DFT results

rhombohedral WIn6O12 (space group R-3) by G0W0+BSE -> refractive index at 589 nm with excitons 2.265
GaAl2N3 (space group Imm2), +0.75% uniaxial strain along [001] by HSE06+BSE -> refractive index at 589 nm with excitons 2.329; vs experimental value: GaAl2N3 (alloy, P63mc): refractive index = 2.211 (film, along c, prism coupling at 632.8 nm)
rhombohedral Lu2MgGeO6 (space group R3), (0001) biaxial strain, ε = +1.2% by HSE06+BSE -> refractive index at 589 nm with excitons 2.054
orthorhombic GeSi3O8 (space group Cmmm) by G0W0+BSE -> refractive index at 589 nm with excitons 1.814
rhombohedral ZrMgN2 (space group R-3m), (0001) biaxial strain, ε = -1% by HSE06+BSE -> refractive index at 589 nm with excitons 3.176
AlN (space group P42/mnm), -1% biaxial strain in the (110) plane by HSE06+BSE -> refractive index at 589 nm with excitons 2.155; vs experimental value: unstrained AlN (wurtzite, P63mc): refractive index = 2.15 (300 K, infrared)
orthorhombic NbKO3, under 7.5 GPa pressure by HSE06+BSE -> refractive index at 589 nm with excitons 2.409; vs experimental value: NbKO3 (Amm2) at ambient pressure: refractive index = 2.2 (single crystal, at 633 nm)
monoclinic Sr2GeO4 (space group P2_1/m), under 6 GPa pressure by HSE06+BSE -> refractive index at 589 nm with excitons 1.904